DFT results

* B2 ScIr: GGA-PBEsol atomic volume 16.3 Å³/atom; vs expt.: volume = 16.48 Å³/atom (diffraction)
* RbLu2OF5 (P3m1): r²SCAN formation energy -3.93 eV atom⁻¹